In the lab, C3H6N8 (P-1) at ambient pressure shows a volume of 8.57 Å³/atom (150 K, diffraction). Within rVV10, C₃H₆N₈ (P1̄, #2) (at 3 GPa) is found to have a mean atomic volume of 7.7 Å3/atom.

Within r2SCAN+rVV10, C₁₂H₈CuN₈NiO₄ (C2/c, #15) is found to have a distance to the convex hull of 295 meV atom⁻¹, a cohesive energy of 5.13 eV atom⁻¹ and a density of 1.79 g/cm3.

Within HSE06+SOC, mobile holes (h⁺) in NaCl-type BrCs is found to have a max. power factor/τ (T = 300 K) of 33 ×10¹⁰ W/(m K² s), a max. power factor/τ (T = 600 K) of 48 ×10¹⁰ W/(m K² s) and a max. power factor/τ (T = 900 K) of 50 ×10¹⁰ W/(m K² s).

Within r2SCAN+U, CrO₆ScTe (P3̄1c, #163) is found to have a magnetic moment of 0.00 μ_B/atom.

La₂Pt₆Si (C2/m, #12) was studied in r²SCAN, where its V_zz(Si) equals -2.68 ×10²¹ V/m² and its EFG asymmetry parameter η at the Si site equals 0.24.

Within MACE-MPA-0 (machine-learned potential), Be₄O₃Te (P4̄3m, #215) (remark: doubtful: the cell is unstable against strain in DFT) is found to have a G_VRH of 85.80 GPa, a Hill-averaged Young's modulus of 224.3 GPa, an isotropic Poisson ratio (VRH) of 0.307, a longitudinal acoustic velocity (polycrystalline average) of 8.435 km s⁻¹, a polycrystalline transverse sound velocity of 4.451 km s⁻¹ and a Debye temperature from elastic constants of 684.4 K.

CsLi₂S₄Sb (I4̄2m, #121) was studied in r2SCAN+rVV10, where its distance to the convex hull equals 50 meV atom⁻¹, its cohesive energy equals 3.38 eV atom⁻¹, its density equals 3.13 g/cm3 and its ΔE_f with SOC equals -0.989 eV atom⁻¹.

alpha-tetrathiafulvalene (C6H4S4) (P21/c) was studied in HSE06+D3(BJ), where its calculated E_g^dir equals 2.192 eV and its harmonic mean of the directional hole effective masses equals 1.980 mₑ.